We ran r2SCAN+rVV10, harmonic, at constant volume on Ge1 I2 [R3̄m] and found that its harmonic heat capacity C_V at 298 K (r2SCAN) is 73.8 J/(mol K).
We ran r2SCAN on ZnMnTiS4 [Imma] and found that its energy above the convex hull is 54 meV/atom, its cohesive energy E_c is 4.22 eV per atom, its total DOS at the Fermi energy is 0.28 per eV per atom, its bare Sommerfeld coefficient is 4.69 mJ/(mol K²) and its mass per unit volume is 3.72 g/cm^3.
When Co3In [Pm-3m] is calculated with PBEsol+DMFT, the coefficient of the T-linear term in the electronic heat capacity is 105.68 mJ/(mol K²).
We ran r2SCAN on Ba2 In1 Pd2 [Cmmm] and found that its energy above the convex hull is 52 meV/atom, its cohesive energy E_c is 3.54 eV per atom, its total DOS at the Fermi energy is 0.46 per eV per atom, its bare Sommerfeld coefficient is 5.45 mJ/(mol K²) and its mass per unit volume is 6.78 g/cm^3.
We ran r2SCAN, harmonic, at constant volume on Bi1 Ge1 La1 [Cmcm] and found that its harmonic heat capacity C_V at 298 K (r2SCAN) is 73.2 J/(mol K).
We ran r2SCAN on BaLaAl2Ge2 [P-3m1] and found that its energy above the convex hull is 24 meV/atom, its cohesive energy E_c is 4.15 eV per atom, its total DOS at the Fermi energy is 0.40 per eV per atom, its bare Sommerfeld coefficient is 5.70 mJ/(mol K²) and its mass per unit volume is 5.07 g/cm^3.
We ran PBEsol+DMFT on C4 Hf1 Nb1 Si2 [P3m1] and found that its coefficient of the T-linear term in the electronic heat capacity is 8.584 mJ/(mol K²).
We ran r2SCAN on As1 Hf1 Mn1 [Pnma] and found that its energy above the convex hull is 5 meV/atom, its cohesive energy E_c is 4.92 eV per atom, its total DOS at the Fermi energy is 0.56 per eV per atom, its bare Sommerfeld coefficient is 3.99 mJ/(mol K²), its mass per unit volume is 10.71 g/cm^3 and its formation energy per atom including spin-orbit coupling is -0.763 eV per atom.
We ran PBEsol+DMFT on Ni5Si [Pmmn] and found that its coefficient of the T-linear term in the electronic heat capacity is 24.402 mJ/(mol K²).
When B6 Mg1 Ti2 [P6/mmm] (keeping the MgSc₂B₆ lattice) is calculated with PBEsol+DMFT, the coefficient of the T-linear term in the electronic heat capacity is 5.715 mJ/(mol K²).
We ran PBEsol+DMFT on ordered Mo₁.₅W₁.₅Si [R32] and found that its coefficient of the T-linear term in the electronic heat capacity is 4.472 mJ/(mol K²).
We ran r2SCAN on Y2 Zn3 [Immm] and found that its energy above the convex hull is 75 meV/atom, its cohesive energy E_c is 2.88 eV per atom, its total DOS at the Fermi energy is 0.78 per eV per atom, its bare Sommerfeld coefficient is 9.20 mJ/(mol K²) and its mass per unit volume is 5.90 g/cm^3.
When ordered Mo₀.₅W₀.₅Ge₂ [Cmmm] (at 12 GPa) is calculated with PBEsol+DMFT, the coefficient of the T-linear term in the electronic heat capacity is 1.134 mJ/(mol K²).
When F6 Ge1 N2 O8 S2 [P1̄] is calculated with a learned potential, harmonic, on a structure that the potential relaxed and DFT didn't, the ω_upper/ω_lower of the lowest phonon gap (MLIP, 1 if none) is 1.09, the zero-point vibrational energy (ZPVE) from a machine-learning interatomic potential is 88.2 meV/atom and the S_vib (298 K, MLIP) is 443 J/(mol K).
When In1 P3 Sr3 [Pnma] is calculated with r2SCAN+rVV10, the S_vib(50 K) is 28.7 J/(mol K), the S_vib(100 K) is 86.8 J/(mol K), the S_vib(200 K) is 181.3 J/(mol K), the S_vib(298 K) is 245.0 J/(mol K), the S_vib(600 K) is 363.3 J/(mol K) and the S_vib(1000 K) is 451.5 J/(mol K).
We ran r2SCAN on stoichiometric Pd₂In and found that its relative volume change upon formation from the pure elements is -11.7 %, its formation enthalpy is -166.8 kJ/mol, its decomposition energy (compound minus competing phases) is -3.9 kJ/mol, its E is 104 GPa, its bulk modulus of elasticity is 146 GPa and its shear modulus of elasticity is 38 GPa.
When Cr1 Ni5 [Cmmm] is calculated with PBEsol+DMFT, the coefficient of the T-linear term in the electronic heat capacity is 44.502 mJ/(mol K²).
We ran r2SCAN+rVV10 on C₆H₅O₂N [P1̄] and found that its heat capacity C_v at 50 K is 31 J/(mol K), its heat capacity C_v at 100 K is 57 J/(mol K), its heat capacity C_v at 200 K is 92 J/(mol K), its heat capacity C_v at 298 K is 127 J/(mol K), its heat capacity C_v at 600 K is 217 J/(mol K) and its heat capacity C_v at 1000 K is 277 J/(mol K). When C6H5O2N (P-1) is measured, the heat capacity is 146 J/(mol K) (298.15 K, differential scanning calorimetry).
When Hf1 Mo1 Pt1 Ti1 [F4̄3m] is calculated with r2SCAN, the energy above the convex hull is 52 meV/atom, the cohesive energy E_c is 6.25 eV per atom, the total DOS at the Fermi energy is 0.37 per eV per atom, the bare Sommerfeld coefficient is 3.52 mJ/(mol K²), the mass per unit volume is 12.94 g/cm^3 and the formation energy per atom including spin-orbit coupling is -0.664 eV per atom.
When Hf3 S10 V2 [C2/m] is calculated with PBEsol+DMFT, the coefficient of the T-linear term in the electronic heat capacity is 47.05 mJ/(mol K²).
When Au3 In1 Pd1 [P3m1] is calculated with PBEsol+DMFT, the coefficient of the T-linear term in the electronic heat capacity is 4.150 mJ/(mol K²).
We ran r2SCAN on La5YN5 [C2/m] and found that its energy above the convex hull is 62 meV/atom, its cohesive energy E_c is 5.76 eV per atom, its total DOS at the Fermi energy is 0.32 per eV per atom, its bare Sommerfeld coefficient is 8.5 mJ/(mol K²) and its mass per unit volume is 6.66 g/cm^3.
When Ca4PtAg3 [Pm] is calculated with r2SCAN, the energy above the convex hull is 0.0 meV/atom, the cohesive energy E_c is 3.32 eV per atom, the total DOS at the Fermi energy is 0.45 per eV per atom, the bare Sommerfeld coefficient is 8.40 mJ/(mol K²), the mass per unit volume is 5.52 g/cm^3 and the formation energy per atom including spin-orbit coupling is -0.476 eV per atom.
When Ag1 Se5 Y6 [C2/m] is calculated with r2SCAN, the energy above the convex hull is 0.0 meV/atom, the cohesive energy E_c is 5.09 eV per atom, the total DOS at the Fermi energy is 0.39 per eV per atom, the bare Sommerfeld coefficient is 10.9 mJ/(mol K²) and the mass per unit volume is 5.88 g/cm^3.